First-principles data

| compound | space group | system | method | remark | volume [Å³ per atom] | experiment |
|---|---|---|---|---|---|---|
| CaF2 | #225 | - | LDA | - | 12.6 | volume 13.59 Å³/atom (diffraction) |
| CsHf2N5Sc2 | #12 | no spin | r²SCAN+rVV10 | - | 16.1 | - |
| Mo4Re2Se8Ti | #2 | - | r2SCAN | - | 21.0 | - |
| ZnV2O4 | Cm | - | r²SCAN+U | - | 10.7 | ZnV2O4 (Fd-3m): volume 10.62 Å³/atom (diffraction) |
| Cd3HgSeTe3 | #160 | - | Stillinger-Weber (force field) | - | 32.3 | - |
| COs7V2 | #160 | - | r2SCAN | - | 12.9 | - |
| KO6SrTbW | #216 | - | r2SCAN | - | 14.3 | - |
| C7H7ClO4 | #2 | +1.5% biaxial strain in the (010) plane | rVV10 | - | 10.2 | unstrained C7H7ClO4 (P-1): volume 10.36 Å³/atom (120 K, diffraction) |
| SnGe5S2Te4 | Cm | -2% uniaxial strain along [100] | r2SCAN | doubtful: the cells may differ in a second way, such as a distortion that only some of them made, so their differences needn't come from the stated change | 27.8 | - |
| Br7IrPt | #65 | - | r²SCAN+rVV10 | - | 36.8 | - |
| C12H4I4Se2S4 | #2 | - | rVV10 | - | 17.8 | - |
| AlCOY | #166 | - | r2SCAN | - | 13.4 | - |
| IrPdPtSi3 | #99 | - | PBEsol | - | 13.8 | - |
| As2ScSi2Zr | #99 | - | HSE12s | - | 18.0 | - |
| LiS2Sb | #12 | - | r²SCAN+D4 | - | 22.0 | - |
| AlCdSbTe | #160 | - | HSEsol | - | 31.1 | - |
| defect chalcopyrite HgIn2Te4 | - | - | RPBE | - | 39.9 | volume 33.81 Å³/atom (diffraction) |
| KRbSSe | #156 | - | SOGGA11 | - | 44.7 | - |
| Cu2SnTaTe5 | #2 | - | r²SCAN+rVV10 | - | 28.6 | - |
| InN3Sc2 | #12 | - | HSE06 | - | 11.7 | - |
| Ca3Ga2Ir2 | #57 | - | r2SCAN | - | 22.0 | - |
| NTi | #194 | no spin | r2SCAN | - | 9.6 | NTi (Fm-3m): volume 9.49 Å³/atom (diffraction) |
| Zn0.875Cu0.125O | P63mc | random alloy | r2SCAN | - | 11.8 | - |
| Cl8Pb2PuTl | #10 | - | r²SCAN+U | - | 33.3 | - |
| hcp Ag | #194 | - | r2SCAN | - | 17.3 | volume 17.81 Å³/atom (diffraction) |
| Al9CuRh5 | #146 | at 6 GPa | MACE-MPA-0 (machine-learned potential) | - | 15.0 | - |
| GeLaRh | #109 | - | r2SCAN | - | 22.6 | - |
| Mn(SO4)Cl | C2/c | - | r²SCAN+U | - | 14.2 | - |
| Al7CoMoTa2 | #8 | - | PBEsol | - | 15.0 | - |
| Ag2F8Zn | #124 | - | r2SCAN | - | 13.4 | - |
| MoNb | #65 | - | r2SCAN | - | 16.7 | - |
| Al3Er3Ge2Ni | #189 | - | r2SCAN | - | 18.6 | volume 18.65 Å³/atom (295 K, diffraction) |